Calculated properties

Zn2SmGe2 [I4/mmm] by PBEsol, quasi-harmonic to first order, at constant pressure, with the electrons' part, if any => constant-pressure heat capacity at 300 K calculated with PBEsol 125.0 J/(mol K)
Ru2IrNi [P-6m2] by PET-OMAD-S (machine-learned potential) => third-law entropy at 298.15 K 119.12 J/(mol K)
half-Heusler RuTaSb by PBEsol, quasi-harmonic to first order, at constant pressure => constant-pressure heat capacity at 300 K calculated with PBEsol 71.1 J/(mol K)
Au4BaK [P6/mmm] by PBEsol, harmonic => PBEsol first phonon gap edge ratio (upper/lower, 1 if gapless) 1, harmonic ZPVE at the GGA-PBEsol level 14.6 meV/atom, vibrational contribution to the entropy at T = 298 K from DFT-PBEsol 314.4 J/(mol K)
scheelite SrWO4 [I41/a] by DFT-PBEsol => lowest zone-centre optic mode frequency (negative when imaginary) 67.60 1/cm, average linear thermal expansion coefficient at 300 K 11.77 ppm/°C, heat-capacity-weighted average of the mode Grüneisen parameters at 300 K 1.139, molar heat capacity at constant pressure and 300 K 116.58 J/(mol K), third-law entropy at 298.15 K 141.84 J/(mol K); vs experiment: linear thermal expansion coefficient = 10.5 10⁻⁶/K (scheelite, single crystal, along a), heat capacity = 31.413 cal/(mol K) (298 K), standard entropy = 138 J/(mol K) (tetragonal)
cubic magnesium silicide (Mg2Si) by DFT-PBEsol => average linear thermal expansion coefficient at 300 K 13.98 ppm/°C, heat-capacity-weighted average of the mode Grüneisen parameters at 300 K 1.346, molar heat capacity at constant pressure and 300 K 68.55 J/(mol K), third-law entropy at 298.15 K 76.20 J/(mol K); vs experiment: linear thermal expansion coefficient = 14.8 10⁻⁶/K (CaF2 type), Grüneisen parameter = 1.32 (high-temperature value, thermal expansion), heat capacity = 68.01 J/(mol K) (300 K), standard entropy = 75.799 J/(mol K) (298.15 K, calorimetry)
CdBa [R-3m] by DFT-PBEsol => average linear thermal expansion coefficient at 300 K 19.00 ppm/°C, heat-capacity-weighted average of the mode Grüneisen parameters at 300 K 1.169, molar heat capacity at constant pressure and 300 K 51.54 J/(mol K), third-law entropy at 298.15 K 113.84 J/(mol K)
CaNH (calcium imide) [R3m] by PBEsol, harmonic => PBEsol first phonon gap edge ratio (upper/lower, 1 if gapless) 1.02, harmonic ZPVE at the GGA-PBEsol level 132.3 meV/atom, vibrational contribution to the entropy at T = 298 K from DFT-PBEsol 51.9 J/(mol K)
Cd2CaSb2 [P-3m1] by DFT-PBEsol => lowest zone-centre optic mode frequency (negative when imaginary) 45.58 1/cm, average linear thermal expansion coefficient at 300 K 15.88 ppm/°C, α_⊥c(300 K) 13.15 ppm/°C, linear thermal expansion coefficient parallel to the c axis at 300 K 21.34 ppm/°C, heat-capacity-weighted average of the mode Grüneisen parameters at 300 K 1.465, molar heat capacity at constant pressure and 300 K 124.25 J/(mol K)
rock-salt cesium fluoride (CsF) [Fm-3m] by DFT-PBEsol => average linear thermal expansion coefficient at 300 K 34.73 ppm/°C, heat-capacity-weighted average of the mode Grüneisen parameters at 300 K 1.777, molar heat capacity at constant pressure and 300 K 51.30 J/(mol K), third-law entropy at 298.15 K 92.40 J/(mol K); vs experiment: linear thermal expansion coefficient = 33.6 10⁻⁶/K (NaCl structure, 250 K), Grüneisen parameter = 1.49 (NaCl structure, 298 K, thermal expansion data), heat capacity = 51.1 J/(mol K) (298 K), standard entropy = 93 J/(mol K) (298 K)
CsCl-type TlCa [Pm-3m] by DFT-PBEsol => average linear thermal expansion coefficient at 300 K 20.34 ppm/°C, heat-capacity-weighted average of the mode Grüneisen parameters at 300 K 1.548, molar heat capacity at constant pressure and 300 K 50.78 J/(mol K), third-law entropy at 298.15 K 95.76 J/(mol K)
Sn14Ag3Rb3Sb6 [Pm-3], element: Rb by r2SCAN+rVV10, harmonic, at constant volume => constant-volume heat capacity at 298 K (r2SCAN, harmonic approximation) 632 J/(mol K)
GaAlSb2 [P-4m2] by DFT-PBEsol => lowest zone-centre optic mode frequency (negative when imaginary) 52.22 1/cm, average linear thermal expansion coefficient at 300 K 5.338 ppm/°C, heat-capacity-weighted average of the mode Grüneisen parameters at 300 K 0.633, molar heat capacity at constant pressure and 300 K 93.44 J/(mol K), third-law entropy at 298.15 K 144.00 J/(mol K)
La5Sb3As [P63/mcm] by PET-OMat, quasi-harmonic to first order, at constant pressure (on a structure that the potential relaxed and DFT didn't) => molar heat capacity C_p at 300 K using a machine-learning force field 222.3 J/(mol K)
Al4Sb3P [P-43m] by DFT-PBEsol => average linear thermal expansion coefficient at 300 K 3.813 ppm/°C, heat-capacity-weighted average of the mode Grüneisen parameters at 300 K 0.498, molar heat capacity at constant pressure and 300 K 179.20 J/(mol K), third-law entropy at 298.15 K 243.36 J/(mol K)
Al2CaSb2O7 [R32] by r2SCAN, quasi-harmonic to first order, at constant pressure => C_p(300 K) from r2SCAN 221 J/(mol K)
ZnKAs [P63/mmc], element: K by PBEsol, harmonic => PBEsol first phonon gap edge ratio (upper/lower, 1 if gapless) 1, harmonic ZPVE at the GGA-PBEsol level 24.5 meV/atom, vibrational contribution to the entropy at T = 298 K from DFT-PBEsol 118.8 J/(mol K), normalized first moment of the K partial phonon DOS (PBEsol) 108 1/cm, mean force constant of K (PBEsol) 28 N/m, one-dimensional root mean square displacement of potassium atoms at 0 K (PBEsol) 0.0651 Å
B2 GaNi [Pm-3m] by PET-OMAD-S (machine-learned potential) => average linear thermal expansion coefficient at 300 K 21.54 ppm/°C, heat-capacity-weighted average of the mode Grüneisen parameters at 300 K 2.972, molar heat capacity at constant pressure and 300 K 50.26 J/(mol K), third-law entropy at 298.15 K 72.68 J/(mol K); vs experiment: linear thermal expansion coefficient = 15.7 10⁻⁶/K (293 K, provisional recommended values)
CaGeO3 (calcium metagermanate) [R-3c] by PBEsol, harmonic => PBEsol first phonon gap edge ratio (upper/lower, 1 if gapless) 1.08, harmonic ZPVE at the GGA-PBEsol level 64.2 meV/atom, vibrational contribution to the entropy at T = 298 K from DFT-PBEsol 97.0 J/(mol K); vs experiment: CaGeO3 (triclinic, P-1): standard entropy = 87.4 J/(mol K) (298 K)
B2 AuLu [Pm-3m] by PET-OMAD-S (machine-learned potential) => average linear thermal expansion coefficient at 300 K 14.98 ppm/°C, heat-capacity-weighted average of the mode Grüneisen parameters at 300 K 2.239, molar heat capacity at constant pressure and 300 K 50.88 J/(mol K), third-law entropy at 298.15 K 109.20 J/(mol K)
CoO3H3 [R3c] by r2SCAN+U+rVV10, harmonic, at constant volume => vibrational heat capacity C_v at 298 K from r2SCAN+U harmonic phonons 83.3 J/(mol K)
KAsF6 [R3m] by a learned potential, harmonic, on a structure that the potential relaxed and DFT didn't => ω_upper/ω_lower of the lowest phonon gap (MLIP, 1 if none) 1.09, zero-point vibrational energy (ZPVE) from a machine-learning interatomic potential 61.3 meV/atom, vibrational entropy at 298 K from a machine-learning potential 208.8 J/(mol K)
chalcopyrite cadmium tin arsenide (CdSnAs2) by PET-OMAD-S (machine-learned potential) => lowest zone-centre optic mode frequency (negative when imaginary) 47.53 1/cm, average linear thermal expansion coefficient at 300 K 5.688 ppm/°C, heat-capacity-weighted average of the mode Grüneisen parameters at 300 K 0.649, molar heat capacity at constant pressure and 300 K 95.60 J/(mol K), third-law entropy at 298.15 K 159.44 J/(mol K); vs experiment: linear thermal expansion coefficient = 4.7 10⁻⁶/K (300 K), heat capacity = 97.6 J/(mol K), standard entropy = 173.3 J/(mol K)
α-cristobalite silica (SiO2) [P41212], at p = 6 GPa by DFT-PBEsol => lowest zone-centre optic mode frequency (negative when imaginary) 89.83 1/cm, average linear thermal expansion coefficient at 300 K 9.572 ppm/°C, heat-capacity-weighted average of the mode Grüneisen parameters at 300 K 0.596, molar heat capacity at constant pressure and 300 K 44.13 J/(mol K), third-law entropy at 298.15 K 40.77 J/(mol K); vs experiment: SiO2 (quartz, P3121) at ambient pressure: Grüneisen parameter = 0.667 (thermal Grüneisen parameter); SiO2 (α-cristobalite, P41212) at ambient pressure: linear thermal expansion coefficient = 12.5 10⁻⁶/K (293 to 373 K), heat capacity = 44.2 J/(mol K), standard entropy = 43.4 J/(mol K) (298 K)